Calculations on Ho2NiAs2 in P63/mmc with r2SCAN meta-GGA yield an ε$_{2}$ at 3 eV excluding the intraband (Drude) term of 10 and an ε$_{2}$ at 5 eV excluding the intraband (Drude) term of 9.4. Experimentally, Bi2 I4 O13 (P212121) has a volume of 15.62 Å³/atom (163 K, diffraction). With DFT (PBE), we obtain for Bi2 I4 O13 in P2$_{1}$2$_{1}$2$_{1}$ a V/N of 16.9 Å³/atom. With HSE06 hybrid DFT, we obtain for ordered Sn$_{0.25}$Si$_{0.75}$ in P3m1 (-3% uniaxial strain along [0001]) a calculated E$_{g}$ of 0.47 eV. With r2SCAN meta-GGA, we obtain for Ag1 Au1 Pt2 Sc4 in R-3m an ε$_{2}$ at 3 eV excluding the intraband (Drude) term of 5.2 and an ε$_{2}$ at 5 eV excluding the intraband (Drude) term of 13.